[HSE06 hybrid DFT] monoclinic As2Se2S in No. 12, Se_As, site multiplicity 4, Wyckoff letter i, coordinates 0.11, 0, 0.42: (+/0) defect level above the top of the valence band = 0.46 eV, (+/0) defect level below the bottom of the conduction band = 0.65 eV, (0/−) defect level above the top of the valence band = 0.47 eV, (0/−) defect level below the bottom of the conduction band = 0.63 eV, (−/3−) defect level above the top of the valence band = 0.76 eV, (−/3−) defect level below the bottom of the conduction band = 0.35 eV
[r2SCAN+U] BiFePtO6 in P-31c: net spin moment = 0.00 μ_B/atom
[r2SCAN meta-GGA] Mg2Cu6As5 in I4/mmm: real part of the dielectric function at 633 nm = -6.8, imaginary part of the dielectric function at 633 nm = 8.8
[r2SCAN+rVV10] SrB2H6 in R3m: calculated Eg^dir = 4.86 eV
[r2SCAN+rVV10] tetragonal In2AgAsS2 in No. 119: first moment of the normalized phonon density of states = 162 cm^-1, Debye temperature ΘD based on the mean phonon frequency ⟨ω⟩ = 311 K, widest gap in the phonon density of states = 31 cm^-1, energy of zero-point lattice vibrations = 30.1 meV/atom, specific heat at constant volume at 298 K = 0.294 kJ/(kg K)
[r2SCAN meta-GGA] tetragonal lead selenate (PbSeO4) in No. 88: V/N = 14.4 Å³/atom [experiment: PbSeO4 (Pnma): volume = 14.37 Å³/atom (diffraction)]
[HSE06 hybrid DFT] triclinic Fe9O10 in No. 2 (remark: not the ground state): maximum site-projected spin moment = 4.001 μ_B
[r2SCAN meta-GGA] cubic InZn6Sr12 in No. 204: mean Bader basin volume V_Bader of Sr = 27.7 Å³, mean Bader basin volume V_Bader of Zn = 45.1 Å³, mean Bader basin volume V_Bader of In = 79.6 Å³
[GW (G₀W₀@r2SCAN)] beta-selenium dioxide: calculated Eg^dir = 6.17 eV, quasiparticle weight at the valence band maximum = 0.76, renormalisation factor Z at the conduction-band minimum = 0.81, calculated band gap including spin-orbit coupling = 5.90 eV, calculated smallest direct gap including spin–orbit coupling (SOC) = 6.14 eV
[HSE06 hybrid DFT] (110)-oriented orthorhombic CrFeMgO4 surface in No. 74, terminated by a half-occupied layer of Mg over 2 O, from the bulk band edges: surface IP = 5.76 eV
[PET-OMat-S (machine-learned potential)] monoclinic Cu2NiCo2 in No. 12: bulk elastic modulus = 170 GPa
[r2SCAN meta-GGA] tetragonal InPd2Np2 in No. 127: Np-site μ_spin magnitude (incl. SOC) = 3.49 μ_B
[r2SCAN meta-GGA] hexagonal Ti6SiTe2 in No. 189: CIE L* = 79, a* = -2, color parameter b* = 9, C* (CIELAB color) = 9
[r2SCAN+U] trigonal Ti2CoSr3O9 in No. 164: formation energy relative to the convex hull = 24 meV/atom, crystal density = 5.42 g/cm^3
[r2SCAN meta-GGA] hexagonal PdMgDy in No. 189 (remark: 4f levels left out): calculated band gap = 0.00 eV
[r2SCAN meta-GGA] tetragonal InAu12Mg3 in No. 123, neutral Au_Mg (site 1 of 2), 32-atom simulation cell: electronic density of states near the Fermi level (within about 0.4 eV) = 0.294 states/eV per atom